{"formula": "Ni3P2O8 (P21/c, 26 atoms per cell, diffraction)", "source": "lab-measured", "unit-cell volume [Å³]": 276.9}